Computed values

Formula	Symmetry	Case	Method	Cell volume per atom [Å^3/atom]	experiment
zirconium silicate (ZrSiO4)	#141	under 5 GPa	PBE	10.9	ZrSiO4 (I41/amd) at ambient pressure: volume 10.90 Å³/atom (diffraction)